{"compound": "Cu2InLaO4", "space_group": "No. 164", "system": "cell parameters taken from LaYCu2O4", "method": "evGW0@PBEsol", "calculated direct band gap [eV]": 1.590}
{"compound": "LaAl12", "space_group": "I4/mmm", "method": "DFT-r2SCAN", "DOS at the Fermi level [per eV per atom]": 0.41}
{"compound": "SiO2(101) (P4_12_12) deposited on monoclinic Te2O5(10-1)", "method": "r²SCAN+rVV10 with HSE06 band edges", "valence band offset of SiO2 with respect to Te2O5 [eV]": -0.678, "conduction band offset of SiO2 with respect to Te2O5 [eV]": 3.54}
{"compound": "K2NaAlP2", "space_group": "Ibam", "system": "K and Na on each other's sites, charge: 0", "method": "r²SCAN+rVV10", "E_f (close antisite pair) [eV]": 1.13}
{"compound": "I3Tl", "space_group": "No. 62", "system": "(010) surface plane, 15.5 Å thin film", "method": "DFT-r2SCAN", "valence band maximum below the vacuum level [eV]": 6.2}
{"compound": "GeSeS", "space_group": "Pmm2", "system": "at 300 K", "method": "r²SCAN+rVV10", "κ_lat [W/(m K)]": 17, "κ_lat without phonon-isotope scattering [W/(m K)]": 18, "lattice contribution to the thermal conductivity with 100 nm grains [W/(m K)]": 12, "phonon thermal diffusivity [mm²/s]": 11, "volumetric heat capacity at constant volume [MJ/(m³ K)]": 1.56, "heat-capacity-weighted anharmonic phonon linewidth as a percentage of frequency": 0.87}
{"compound": "MgRuP", "space_group": "P4/nmm", "method": "DFT-r2SCAN", "bare intraband plasma frequency ħω_p [eV]": 4.19, "minimum Drude plasma frequency over polarization directions [eV]": 2.41, "ħω of the lowest plasmon [eV]": 20.52, "percentage of solar radiation absorbed by an opaque slab [%]": 55, "fraction of daylight transmitted by a 10-nm-thick film [%]": 32, "hyperbolic spectral bandwidth Δ(ħω) [eV]": 0.01}
{"compound": "eriochalcite (Cl2CuH4O2)", "method": "PET-OMat-S+D3(BJ) (machine-learned potential)", "mean atomic volume [Å3/atom]": 12, "expt.": "volume 12.48 Å³/atom (diffraction)"}
{"compound": "Hf3Ti4As4", "space_group": "Immm", "method": "DFT-r2SCAN", "number of 4p electrons per arsenic atom in filled states": 3.7, "arsenic 4p band centre (filled states only, Fermi level at zero) [eV]": -4.25}
{"compound": "Sr2LaSnSe5", "space_group": "Cmc21", "method": "r²SCAN+rVV10", "unscreened plasma frequency [eV]": 1.82, "√⟨v_F²⟩ [×10⁵ m/s]": 3.98, "electrical resistivity times electron MFP [×10⁻¹⁶ Ω m²]": 64.1, "smallest intraband plasma frequency [eV]": 0.18, "largest principal value of ωp [eV]": 2.57, "resistivity–mean free path product along the best axis [×10⁻¹⁶ Ω m²]": 33.6}
{"compound": "N11Si6Y3", "space_group": "No. 100", "method": "DFT-r2SCAN", "highest linear electro-optical (Pockels) coefficient [pm/V]": 1.92, "largest EO figure of merit n³r [pm/V]": 20.8, "maximum electro-optic figure of merit n³r/ε (ε along the field) [pm/V]": 1.91}
{"compound": "K3TlCe2Se6", "space_group": "C2/m", "method": "r²SCAN+rVV10 shifted to the HSE06 gap", "RI (λ = 589 nm, ⊥ ab plane)": 2.77, "real part of the refractive index for E ∥ a at 589 nm": 3.52, "refractive index at 589 nm for light polarized along b": 3.53}
{"compound": "BiNb3SbTe5", "space_group": "No. 42", "system": "(011) surface plane", "method": "r²SCAN+rVV10", "remark": "may be polar", "surface energy σ [J/m²]": 1.1}
{"compound": "CoIrNi", "space_group": "No. 63", "method": "r²SCAN with spin–orbit coupling", "μ_orb of Ni (spins ∥ a) [Bohr magnetons]": 0.039, "Co orbital moment for magnetization along the b axis [Bohr magnetons]": 0.098, "Ni orbital moment for magnetization along the b axis [Bohr magnetons]": 0.052}
{"compound": "MgHfIrAl", "space_group": "F-43m", "system": "at 300 K", "method": "DFT-r2SCAN", "median mean free path of heat carriers [nm]": 35, "median phonon group velocity (heat-carrying modes) [km/s]": 2.3, "median τ of heat-carrying phonons [ps]": 16}
{"compound": "ordered CaSe0.8Te0.2", "space_group": "No. 87", "method": "DFT-PBEsol", "lowest optical phonon frequency at Γ (imaginary shown as negative) [cm-1]": 73.84, "⟨ε∞⟩": 6.070, "average lattice thermal conductivity at room temperature [W/(m K)]": 7.072, "basal-plane (⊥ c) lattice thermal conductivity at room temperature [W/(m K)]": 6.663, "lattice thermal conductivity parallel to c (300 K) [W/(m K)]": 7.889, "κl,avg (300 K, no isotope scattering) [W/(m K)]": 7.385}
{"compound": "Au3GeSn4Sr2", "space_group": "No. 115", "method": "DFT-r2SCAN", "unscreened plasma frequency [eV]": 3.31, "√⟨v_F²⟩ [×10⁵ m/s]": 5.86, "electrical resistivity times electron MFP [×10⁻¹⁶ Ω m²]": 28.7, "smallest intraband plasma frequency [eV]": 2.11, "largest principal value of ωp [eV]": 3.77, "resistivity–mean free path product along the best axis [×10⁻¹⁶ Ω m²]": 22.8}
{"compound": "Pnma Fe3C(010) on P42/mnm MgTa2O6(101)", "method": "r²SCAN+rVV10 with HSE06 band edges", "remark": "this method failed a lab check: a barrier's change between two metals on one substrate", "Schottky barrier Φn [eV]": 0.34, "Schottky barrier Φp [eV]": 4.10}
{"compound": "film of ZrPt3 on 6H-SiC(000-1)", "method": "r²SCAN with HSE06 band edges", "remark": "this method failed its lab check", "Schottky barrier Φn [eV]": 0.81, "Schottky barrier Φp [eV]": 2.10}
{"compound": "FeIr9Ru2", "space_group": "No. 123", "method": "DFT-r2SCAN", "DOS at the Fermi level (SOC included) [per eV per atom]": 0.75, "cohesive energy Ec including the spin-orbit interaction [eV atom⁻¹]": 6.26}
{"compound": "orthorhombic BaPd(010)/hexagonal CrSb(10-11) interface", "method": "r²SCAN+rVV10", "interfacial work of separation [J/m²]": 1.32, "smallest cross-interface atomic separation [angstrom]": 2.63, "V_CPD [eV]": -1.44}
{"compound": "CdI2-type Se2Sn", "system": "temperature: 600, bands: hse06, carriers: electrons, doping: 19", "method": "perturbation theory (r²SCAN)", "optical dielectric constant (AMSET input)": 9.2}
{"compound": "AlPt", "space_group": "No. 129", "method": "DFT-r2SCAN", "intrinsic resistivity at 300 K [μΩ-cm]": 7, "expt.": "AlPt (cubic chiral B20 (FeSi type), P213): resistivity 51 μΩ cm (single crystal, 300 K, electrical transport)"}
{"compound": "Y4NS3", "space_group": "I4/mmm", "method": "DFT-r2SCAN", "formation energy from the elements [eV atom⁻¹]": -2.1}